Simulation summary

formula & space group & case & functional & atomic volume [A^3/atom] & expt. \\
\hline
delafossite AgInO$_2$ & R$\bar{3}$m & uniaxial [11$\bar{2}$0] strain of -1% & mBEEF & 14.9 & unstrained AgInO2 (R-3m): volume = 14.63 Å³/atom (diffraction) \\
MgMoO$_4$Sc & Imma & - & HISS & 11.5 & - \\
Rb2LiIrH6 & P-3m1 & - & PBEsol & 15.0 & - \\
Ag$_3$AuBa$_8$ & R$\bar{3}$m & - & r2SCAN+rVV10 & 49.4 & - \\
Ag4Au4Al & Cm & -2% biaxial strain in the (001) plane & EAM (force field) & 16.6 & - \\
Lu$_2$MnO$_6$Ti & P2$_1$/c & - & HSE06 & 11.4 & - \\
ZnY2Pd3 & P4/mmm & -2% biaxial strain in the (001) plane & PET-OMat-S (machine-learned potential) & 19.0 & - \\
CsCl-type FeSi & - & (111)-plane biaxial strain: -1% & rev-vdW-DF2 & 10.3 & - \\
C$_2$CsS$_6$Sc & R$\bar{3}$ & - & PET-OMat-S (machine-learned potential) & 27.1 & - \\
TaNbO5 & Pm & - & PET-OMAD-S (machine-learned potential) & 13.8 & - \\
Ag$_3$Cs$_3$P$_2$ & R$\bar{3}$m & - & PBEsol & 30.2 & - \\
Zr3AlO & Cmcm & - & vdW-DF3-opt1 & 17.0 & - \\